[DFT (PBE)] Y2AsPO8 (No. 119): low-frequency dielectric constant = 10
[DFT (r2SCAN)] RuNbCN (No. 160) (remark: without LO-TO splitting): maximum zone-center phonon frequency (no LO-TO splitting) = 744 cm-1
[DFT (PBE)] CaTaB4 (No. 191): bulk modulus = 191 GPa
[PBE0] cubic BAs (F-43m): calculated electronic band gap = 2.6 eV; vs experiment: band gap = 1.83 eV (zincblende, single crystal, UV-Vis transmission)
[LAK] ordered NbI2.5Br1.5 (No. 1): calculated Eg,dir − Eg (LAK) = 0.00 eV
[DFT (r2SCAN)] Mg2BN2H (No. 12): bulk modulus = 44 GPa
[hybrid DFT (HSE06)] AgAuTe (No. 63): volume = 28 A^3/atom
[DFT (PBEsol)] B1 lead monoselenide, uniaxially strained by +4.5% along [001]: lowest Γ-point phonon frequency excluding acoustic modes (imaginary reported as negative) = -50.53 cm-1
[DFT (r2SCAN)] RaB3O5Cl (P-421m): formation enthalpy = -2.7 eV per atom
[vdW-DF-cx] LuCuTe2 (No. 156): magnetization M = 0.0 Bohr magnetons per atom
[PET-OMAD-S+D3(BJ) (machine-learned potential)] CaMg2Sb2 (No. 164), (0001) in-plane biaxial strain of +0.5%: strain energy Es = 0.423 meV atom⁻¹, half-trace of the in-plane stress tensor (compression negative) = 0.506 GPa
[DFT (PBE)] yttrium vanadate (YVO4) (No. 141): lowest Γ-point phonon frequency excluding acoustic modes (imaginary reported as negative) = 100.0 cm-1